Simulation summary

Task: estimate the r²SCAN+rVV10 result for As<sub>2</sub>Au<sub>2</sub>K<sub>3</sub>Rb (#6).
Answer: constant-volume heat capacity at 50 K 109.6 J/(mol K), constant-volume heat capacity at 100 K 164.0 J/(mol K), constant-volume heat capacity at 200 K 188.8 J/(mol K), constant-volume heat capacity at 298 K 194.4 J/(mol K), constant-volume heat capacity at 600 K 198.4 J/(mol K) and constant-volume heat capacity at 1000 K 199.2 J/(mol K)

Task: estimate the r²SCAN+rVV10, harmonic result for Rb2PbAc6SnTe6 (Fm-3m).
Answer: upper edge divided by lower edge of the lowest-frequency gap in the r2SCAN phonon spectrum (set to 1 without a gap) 1, vibrational zero-point energy at the r²SCAN level 15.8 meV/atom and lattice vibrational entropy (r2SCAN, T = 298 K) 784 J/(mol K)

Task: estimate the PBEsol+DMFT result for VRh3 (Pm-3m) (+0.8% biaxial strain in the (111) plane).
Answer: electronic specific-heat coefficient γ 6.584 mJ/(mol K²)

Q: What does PBEsol+DMFT give for monoclinic Ti$_{4}$SiO (P2/m, No. 10)?
A: The electronic specific-heat coefficient γ is 18.342 mJ/(mol K²).

Q: What does r²SCAN give for monoclinic PtInGe (C2/m, No. 12)?
A: The hull distance is 41 meV/atom, the cohesion energy is 4.42 eV atom⁻¹, the Fermi-level density of states is 0.32 per eV per atom, the band value of the electronic specific heat coefficient is 2.28 mJ/(mol K²), the volumetric mass density is 11.16 g/cc and the energy of formation including the spin-orbit interaction is -0.417 eV atom⁻¹.

Task: estimate the r²SCAN result for Mn2Pt5Ge (Pbam).
Answer: hull distance 0.0 meV/atom, cohesion energy 5.42 eV atom⁻¹, Fermi-level density of states 0.15 per eV per atom, band value of the electronic specific heat coefficient 2.80 mJ/(mol K²), volumetric mass density 16.07 g/cc and energy of formation including the spin-orbit interaction -0.548 eV atom⁻¹

Q: What does PBEsol+DMFT give for manganese aluminum boride MAB phase (Mn2AlB2) (+2% strain applied along the [001] axis)?
A: The electronic specific-heat coefficient γ is 24.995 mJ/(mol K²).

Task: estimate the r²SCAN+rVV10 result for triclinic copper(II) triflate (CuC2S2O6F6) (P$\bar{1}$, No. 2).
Answer: lattice vibrational entropy at 50 K 48 J/(mol K), lattice vibrational entropy at 100 K 117 J/(mol K), lattice vibrational entropy at 200 K 236 J/(mol K), lattice vibrational entropy at 298 K 333 J/(mol K), lattice vibrational entropy at 600 K 554 J/(mol K) and lattice vibrational entropy at 1000 K 746 J/(mol K)

Q: What does PET-OMAD-S (machine-learned potential) give for rhombohedral AlSiP (R3m, No. 160)?
A: The lowest zone-center optical phonon frequency (negative if imaginary) is 85.34 cm⁻¹, the average linear CTE at 300 K is 3.056 10⁻⁶/K, the average Grüneisen parameter at 300 K is 0.459, the isobaric heat capacity at 300 K is 61.74 J/(mol K) and the S at 298.15 K is 62.91 J/(mol K).

Q: What does r²SCAN give for Y2CSe (R-3m)?
A: The constant-volume heat capacity at 50 K is 20.8 J/(mol K), the constant-volume heat capacity at 100 K is 53.6 J/(mol K), the constant-volume heat capacity at 200 K is 80.8 J/(mol K), the constant-volume heat capacity at 298 K is 90.0 J/(mol K), the constant-volume heat capacity at 600 K is 97.2 J/(mol K) and the constant-volume heat capacity at 1000 K is 98.8 J/(mol K).

Q: What does r²SCAN give for TaZnAl (Imma)?
A: The hull distance is 10 meV/atom, the cohesion energy is 4.67 eV atom⁻¹, the Fermi-level density of states is 0.10 per eV per atom, the band value of the electronic specific heat coefficient is 0.66 mJ/(mol K²), the volumetric mass density is 10.13 g/cc and the energy of formation including the spin-orbit interaction is -0.334 eV atom⁻¹.

Q: What does r²SCAN+rVV10 give for hexagonal K$_{2}$Mo$_{3}$As$_{3}$ (P$\bar{6}$m2, No. 187)?
A: The hull distance is 0.0 meV/atom, the cohesion energy is 4.05 eV atom⁻¹, the Fermi-level density of states is 0.35 per eV per atom, the band value of the electronic specific heat coefficient is 6.64 mJ/(mol K²) and the volumetric mass density is 5.04 g/cc.

Task: estimate the r²SCAN+rVV10 result for amorphous Zr95Sr5 oxide (remark: a learned potential made the glass).
Answer: vibrational entropy (300 K) 2.27 k_B per atom and zero-point energy 67.6 meV/atom

Task: estimate the r²SCAN result for Mg3Au2Zn (P4/mmm).
Answer: hull distance 36 meV/atom, cohesion energy 2.68 eV atom⁻¹, Fermi-level density of states 0.27 per eV per atom, band value of the electronic specific heat coefficient 3.90 mJ/(mol K²), volumetric mass density 8.44 g/cc and energy of formation including the spin-orbit interaction -0.447 eV atom⁻¹

Q: What does r²SCAN give for tetragonal Cr$_{2}$MnRu (P4mm, No. 99)?
A: The hull distance is 83 meV/atom, the cohesion energy is 4.12 eV atom⁻¹, the Fermi-level density of states is 0.33 per eV per atom, the band value of the electronic specific heat coefficient is 3.08 mJ/(mol K²) and the volumetric mass density is 8.03 g/cc.

Experiment gives CdSO4 (Pmn21) a heat capacity of 99.6 J/(mol K) (298.15 K, calorimetry) and a standard entropy of 123 J/(mol K) (orthorhombic, 298 K).
Task: estimate the r²SCAN result for alpha-cadmium sulfate (CdSO4) (Pmn2$_{1}$, No. 31).
Answer: lowest zone-center optical phonon frequency (negative if imaginary) 64.06 cm⁻¹, average linear CTE at 300 K 9.496 10⁻⁶/K, average Grüneisen parameter at 300 K 0.825, isobaric heat capacity at 300 K 101.04 J/(mol K) and S at 298.15 K 123.00 J/(mol K)

Task: estimate the PBEsol+DMFT result for tetragonal RuNi$_{2}$Pt$_{2}$Pd (P4mm, No. 99).
Answer: electronic specific-heat coefficient γ 25.674 mJ/(mol K²)

In the lab, Ga2O3 (β, C2/m) shows a heat capacity of 92.05 J/(mol K) (300.79 K, corrected for impurities).
Q: What does a learned potential, quasi-harmonic to first order, at constant pressure, on a structure that the potential relaxed and DFT didn't give for monoclinic gallium oxide (Ga2O3) (C2/m, No. 12)?
A: The heat capacity at constant pressure at 300 K by a learned potential is 90.5 J/(mol K).

Task: estimate the PBEsol+DMFT result for cubic CoAgAl$_{2}$ (1 1 0) (Fm$\bar{3}$m, No. 225) (4.2 Å thin film).
Answer: electronic specific-heat coefficient γ 10.892 mJ/(mol K²)

Q: What does r²SCAN give for Au3Cd (Pm-3m)?
A: The hull distance is 0.0 meV/atom, the cohesion energy is 2.99 eV atom⁻¹, the Fermi-level density of states is 0.29 per eV per atom, the band value of the electronic specific heat coefficient is 2.72 mJ/(mol K²), the volumetric mass density is 16.2 g/cc and the energy of formation including the spin-orbit interaction is -0.150 eV atom⁻¹.

Q: What does r²SCAN give for tetragonal Li$_{4}$RhPdCd$_{2}$ (P$\bar{4}$m2, No. 115)?
A: The hull distance is 3 meV/atom, the cohesion energy is 2.55 eV atom⁻¹, the Fermi-level density of states is 0.34 per eV per atom, the band value of the electronic specific heat coefficient is 6.48 mJ/(mol K²) and the volumetric mass density is 6.14 g/cc.

Task: estimate the r²SCAN result for cubic TiVRu$_{2}$ (Fm$\bar{3}$m, No. 225).
Answer: hull distance 38 meV/atom, cohesion energy 6.03 eV atom⁻¹, Fermi-level density of states 0.72 per eV per atom, band value of the electronic specific heat coefficient 6.76 mJ/(mol K²) and volumetric mass density 9.00 g/cc

Q: What does r²SCAN give for monoclinic CuInSn$_{4}$ (C2/c, No. 15)?
A: The hull distance is 164 meV/atom, the cohesion energy is 3.08 eV atom⁻¹, the Fermi-level density of states is 0.41 per eV per atom, the band value of the electronic specific heat coefficient is 5.82 mJ/(mol K²), the volumetric mass density is 7.28 g/cc and the energy of formation including the spin-orbit interaction is 0.147 eV atom⁻¹.

Q: What does r²SCAN give for Sc4CBi2N (P-3m1)?
A: The hull distance is 117 meV/atom, the cohesion energy is 5.16 eV atom⁻¹, the Fermi-level density of states is 0.46 per eV per atom, the band value of the electronic specific heat coefficient is 8.72 mJ/(mol K²), the volumetric mass density is 7.09 g/cc and the energy of formation including the spin-orbit interaction is -1.015 eV atom⁻¹.